tetragonal CsBr2F (space group P4/mmm), under biaxial strain of +1% in the (001) plane by PET-OMAD-S (machine-learned potential) → volume 33.0 Å³ per atom
tetragonal Na2TaWO6 (space group P4/mmm) by r2SCAN+rVV10 → volume 11.9 Å³ per atom
tetragonal CsAl2OF5 (space group I-4m2) by HSE06 hybrid DFT → volume 13.2 Å³ per atom
trigonal CsBaAlF6 (space group P3m1) by HSE06 hybrid DFT → volume 17.8 Å³ per atom
tetragonal Sr2B2O5 (space group P4/nbm) by r2SCAN meta-GGA → volume 11.9 Å³ per atom; vs experiment: Sr2B2O5 (P21/c): volume = 13.66 Å³/atom (295 K, diffraction)
triclinic TiGe2TeF6 (space group P1) by r2SCAN+D4 → volume 18.7 Å³ per atom
rhombohedral PbMo6S8 (space group R-3) by r2SCAN meta-GGA → volume 19.2 Å³ per atom; vs experiment: volume = 18.63 Å³/atom (diffraction)
orthorhombic Cs3Cd4As4 (space group Pmm2) by r2SCAN meta-GGA → volume 33.2 Å³ per atom
trigonal Zr3AsSe3 (space group P3m1) by r2SCAN meta-GGA → volume 23.2 Å³ per atom
MgO, under biaxial strain of +2% in the (110) plane by PET-OMat-S (machine-learned potential) → volume 10.0 Å³ per atom; vs experiment: unstrained MgO (Fm-3m): volume = 9.28 Å³/atom (77 K, diffraction)
demicheleite-(Cl) (BiSCl) (space group Pnma) by r2SCAN+D4 → volume 26.1 Å³ per atom; vs experiment: volume = 25.79 Å³/atom (diffraction)
Cs2PdBr5 (space group P4/mmm) by HSEsol → volume 36.9 Å³ per atom
trigonal Ti2PNCl2 (space group P-3m1) by optB86b-vdW → volume 16.2 Å³ per atom
tetragonal NbCo2Al (space group P4/mmm) by DFT-LDA → volume 12.1 Å³ per atom
tetragonal KInTe2 (space group I4/mcm) by DFT (PBE) → volume 36.2 Å³ per atom; vs experiment: volume = 33.53 Å³/atom (diffraction)
trigonal V6SeS11 (space group P31m) by r2SCAN+rVV10 → volume 17.9 Å³ per atom